1. ZrAg3CsTe4 [P21/m, monoclinic]: r2SCAN+rVV10 quadrupole coupling size (Zr) 2.13 MHz, highest NQR line (Zr) 0.626 MHz
2. Ca2SiS4 [Pnma, orthorhombic]: r2SCAN electron Frohlich coupling 2.55, electron polaron binding 107 meV
3. Fm-3m PbSe(110) on P21/m ZrSe3(001): r2SCAN+rVV10 work of separation 0.308 J/m², shortest distance across 3.46 Å, interface dipole -0.0646 eV
4. Pt2Sc5Sb [I4/mcm, tetragonal], NSP calculation: r2SCAN computed band gap 0.0 eV
5. IrMoTa2 [Fm-3m, cubic]: RPA@r2SCAN energy of formation -0.4 eV/atom
6. LiAg2RhBr6 [R3]: HSE06 computed band gap 2.3 eV
7. Pb2MgZnS4 [Pm], on the lattice of Pb2MgZnSe4: WC (remark: doubtful: a control may not isolate what it is meant to, or may not be quite as described) mean electron mass 0.54 m_e
8. FeWV2 [Pmma, orthorhombic]: r2SCAN electrons per atom (filled shells, V 3d) 3.9, band centre from the Fermi level (filled shells, V 3d) -2.02 eV, electrons per atom (filled shells, W 5d) 5.1, band centre from the Fermi level (filled shells, W 5d) -2.47 eV, electrons per atom (filled shells, Fe 3d) 6.7, band centre from the Fermi level (filled shells, Fe 3d) -2.77 eV
9. InRh3La2Ge4 [P-4m2, tetragonal]: r2SCAN states at the Fermi level per eV per atom of its element (Ge 4p) 0.36
10. V2AlC [R-3m]: PET-OMat-S (machine-learned potential) bulk modulus 151 GPa; vs expt.: V2AlC (MAX 211): bulk modulus 201 GPa (anvil cell compression)
11. LiYB [Cmcm], (010) surface: r2SCAN surface energy 0.6 J/m2
12. C7H6Cl2O3S [P-1, triclinic]: r2SCAN+rVV10 nearest neighbours (H–O) 1.02 Å, nearest neighbours (C–H) 1.09 Å, nearest neighbours (C–O) 1.19 Å, nearest neighbours (C–C) 1.51 Å, nearest neighbours (C–Cl) 1.76 Å, nearest neighbours (C–S) 1.79 Å
13. ordered BeSe0.5S0.5 [P-4m2, tetragonal]: HSE06 computed band gap 3.4 eV
14. Be2MgPuH8 [P-3, trigonal]: HSE06 computed band gap 0.4 eV
15. Al5Ga2GeSb8 [C2, monoclinic], well-separated dopants: LDA (remark: doubtful: it includes the strain energy of another functional's geometry) interaction energy of the pair (negative for attraction) -0.058 eV
16. CrRu3Co2 [Amm2]: r2SCAN density 10.83 g/cm³, mean distance to the nearest neighbour 2.519 Å, lattice constant a 4.110 Å, lattice constant b 2.622 Å, lattice constant c 13.46 Å, mean distance from the Cr site to its 12 nearest neighbours 2.549 Å
17. ordered Hf0.5Zr0.5N [P4/mmm, tetragonal]: r2SCAN computed band gap 0.0 eV
18. Pb3Zr5Sb [P63/mcm, hexagonal]: r2SCAN electrons per atom (filled shells, Sb 5s) 1.5, band centre from the Fermi level (filled shells, Sb 5s) -10.52 eV, electrons per atom (filled shells, Sb 5p) 3.5, band centre from the Fermi level (filled shells, Sb 5p) -3.91 eV
19. Ca3PBr3 [P21/m]: r2SCAN+rVV10 distance to the next valence band 0.08 eV
20. TaCr2 on AlGaAs2(001): r2SCAN interface energy 1.18 J/m²
21. Au3AgSr2As4 [P-4m2, tetragonal]: HSE06 computed band gap 0.0 eV
22. Al3NPAs [P3m1], at 8 GPa: r2SCAN0 computed band gap 1.2 eV
23. RuNiScSi2 [I-4m2, tetragonal]: r2SCAN states at the Fermi level per eV per atom of its element (Sc 3d) 0.80, states at the Fermi level per eV per atom of its element (Ni 3d) 0.33, states at the Fermi level per eV per atom of its element (Ru 4d) 0.56, states at the Fermi level per eV per atom of its element (Si 3p) 0.21
24. Ba6Si [Pbcm, orthorhombic]: r2SCAN energy of formation -0.2 eV/atom
25. body-centered cubic Ag3PO4: rVV10 volume 14 Å³/atom; vs expt.: volume 13.68 Å³/atom (diffraction)
26. Cu3Ni [Fm-3m, cubic]: r2SCAN states at the Fermi level per eV per atom of its element (Ni 3d) 0.74, states at the Fermi level per eV per atom of its element (Cu 3d) 0.11
27. ZnBeNaAs2 [C2/m, monoclinic]: r2SCAN volume 18 Å³/atom
28. Mg41Pr5 [I4/m, tetragonal]: r2SCAN states at the Fermi level per eV per atom of its element (Pr 5d) 1.03
29. AlIrTa [P-62m, hexagonal]: r2SCAN nearest neighbours (Ir–Al) 2.59 Å, nearest neighbours (Ta–Ir) 2.76 Å
30. YCo2 [P6/mmm]: r2SCAN interband ε2 (0.5 eV) 35, interband ε2 (0.75 eV) 24, interband ε2 (1 eV) 21, interband ε2 (1.25 eV) 25, interband ε2 (1.5 eV) 26, interband ε2 (2 eV) 29
31. InPdEr [P-62m, hexagonal]: r2SCAN mean Bader charge (Er) 1.60 e, mean Bader charge (Pd) -1.38 e, mean Bader charge (In) -0.21 e
32. NiCu2PS4 [I-4, tetragonal]: r2SCAN volume 17 Å³/atom